Calculations on trigonal Cs$_{3}$H$_{6}$RbTl$_{2}$ (space group P$\bar{3}$m1, no. 164) with r2SCAN+rVV10 yield an E_above_hull of 0.0 meV/atom, an E$_{coh}$ per atom of 2.04 eV atom⁻¹, a crystal density of 4.90 g/cm3 and a ΔE$_{f}$ with SOC of -0.219 eV atom⁻¹.
Calculations on rhombohedral InSbSeTe$_{2}$ (space group R3m, no. 160) (pressure: 2 GPa) with r2SCAN+D3(BJ) yield a ΔV/V of -5.314 %.
Calculations on orthorhombic BaFHO (space group Pmn2$_{1}$, no. 31) with r2SCAN meta-GGA yield an electron DOS effective mass of 0.51 m_e, an effective DOS N$_{c}$ (T = 300 K) of 9e+18 per cm³, an energy difference between the first and second conduction bands of 1.11 eV, an effective mass of holes of 12 m_e, a hole DOS mass m$_{dh}$ of 15 m_e and an effective density of states in the valence band at 300 K of 1.4e+21 per cm³.
With r2SCAN meta-GGA, we obtain for tetragonal B$_{2}$BiCa$_{2}$Rh$_{5}$ (space group P4/mbm, no. 127) an imaginary part of the interband dielectric function at 3 eV of 12 and an imaginary part of the interband dielectric function at 5 eV of 9.2.
Calculations on tetragonal Ga$_{2}$Ir$_{2}$Na (space group P4/nmm, no. 129) with r2SCAN meta-GGA yield a magnetization M of 0.00 μB/atom.
Calculations on triclinic AuGeO$_{5}$Sc (space group P$\bar{1}$, no. 2) with r2SCAN meta-GGA yield an atomic volume of 11.4 A^3/atom.
Calculations on pyrite-type P$_{2}$Pt (space group Pa$\bar{3}$, no. 205) with r2SCAN meta-GGA yield a wavenumber of the most intense infrared band of 299 1/cm, an intensity of the strongest IR band of 378 km/mol, a sum of IR intensities of 742 km/mol and a highest polar LO phonon frequency of 384 1/cm.
With r2SCAN meta-GGA, we obtain for the (001) tetragonal Ga$_{4}$PdSr$_{2}$Zn$_{3}$ surface (space group P$\bar{4}$m2, no. 115) (Sr-terminated, with Ga beneath and, on the other side, Zn-terminated, with 2 Ga beneath) an average surface energy of 1.05 J m⁻² and a mean surface stress (f$_{xx}$ + f$_{yy}$)/2 (tension positive) of 0.0 N/m.
Calculations on vacancy-mediated yttrium diffusion on the boron sublattice in zinc-blende AsB (space group F$\bar{4}$3m, no. 216) (q=-3) with r2SCAN meta-GGA (remark: In r2SCAN the search met a form with two or more host atoms on other elements' sites, 1.8 eV under the path's top) yield a ΔE$_{m}$ for 3D migration of 3.35 eV.
Calculations on orthorhombic NiPt$_{3}$ (space group Pmmm, no. 47) with r2SCAN + spin-orbit coupling yield a spin magnetization of 0.43 T.
Calculations on hexagonal Al$_{2}$CoZr$_{6}$ (space group P$\bar{6}$2m, no. 189) with r2SCAN meta-GGA (remark: has imaginary modes) yield a phonon ω$_{min}$ (imaginary modes negative) of -41 1/cm and an ω$_{max}$ of 309 1/cm.
With rev-vdW-DF2, we obtain for trigonal GeS$_{7}$Se$_{3}$Ti$_{4}$ (space group P3m1, no. 156) a density of states N(E) averaged over approximately E$_{F}$ ± 0.4 eV of 0.282 states/eV per atom.
Calculations on tetragonal AgAs$_{2}$Se$_{2}$Tl$_{3}$ (space group P$\bar{4}$m2, no. 115) with r2SCAN meta-GGA (remark: doubtful: two programs disagree under PBEsol) yield a directionally averaged lattice thermal conductivity κ$_{L}$ at 300 K of 2.005 W/mK, a lattice thermal conductivity perpendicular to the c axis at 300 K of 2.222 W/mK, a κ$_{L}$,c(300 K) of 1.570 W/mK and a Tr(κ$_{L}$)/3 at 300 K with zero isotopic mass variance of 2.009 W/mK.
Calculations on cubic FeO$_{6}$Sr$_{2}$W (space group Fm$\bar{3}$m, no. 225) with r2SCAN meta-GGA yield a density of states N(E) averaged over approximately E$_{F}$ ± 0.2 eV of 0.175 states/eV per atom, a spin polarisation in the vicinity of the Fermi level of -100 % and a highest spin magnetic moment among all atomic sites of 3.772 μB. Measurements on FeO6Sr2W (P21/c) find an ordered moment of 3.86 μB (for Fe, 10 K, neutron powder diffraction).
With r2SCAN+rVV10, we obtain for cubic NbS$_{4}$Tl$_{3}$ (space group I$\bar{4}$3m, no. 217) an electron DOS effective mass of 5.9 m_e, an effective DOS N$_{c}$ (T = 300 K) of 3.6e+20 per cm³, an energy difference between the first and second conduction bands of 0.06 eV, an effective mass of holes of 0.95 m_e, a hole DOS mass m$_{dh}$ of 3.5 m_e and an effective density of states in the valence band at 300 K of 1.6e+20 per cm³.
Calculations on tetragonal CaIn$_{7}$Pt$_{2}$ (space group I4/mmm, no. 139) with r2SCAN meta-GGA yield an imaginary part of the interband dielectric function at 3 eV of 9.2 and an imaginary part of the interband dielectric function at 5 eV of 4.3.